First-principles data

cubic perovskite RbUO$_{3}$ | r²SCAN | mean atomic volume 16 Å^3/atom; vs experiment: volume 16.15 Å³/atom (diffraction)
wurtzite GaP in P63mc | GGA-PBEsol | θ$_{D}$ from elastic constants 431.7 K; vs experiment: GaP (cubic, F-43m): Debye temperature 460 K
BiBr$_{3}$ in R$\bar{3}$ | r2SCAN+D4 | E$_{f}$ -0.8 eV atom⁻¹; vs experiment: BiBr3 (P21/c): formation enthalpy -66 kcal/mol (298 K)
RbOCN in Ima2 | r²SCAN | calculated energy band gap 5.2 eV
Y$_{2}$WO$_{6}$ in P2$_{1}$2$_{1}$2$_{1}$ | HSE | calculated direct gap E$_{g}$^dir 5.02 eV
NaLiNb$_{2}$O$_{6}$ in R3 | r²SCAN | E$_{f}$ -2.8 eV atom⁻¹
Mn$_{2}$AuHg in Fm$\bar{3}$m | r²SCAN | magnetic moment 0.0 Bohr magnetons per atom
Cs$_{3}$ScBr$_{6}$ in P2$_{1}$/c | HSE | calculated direct gap E$_{g}$^dir 4.89 eV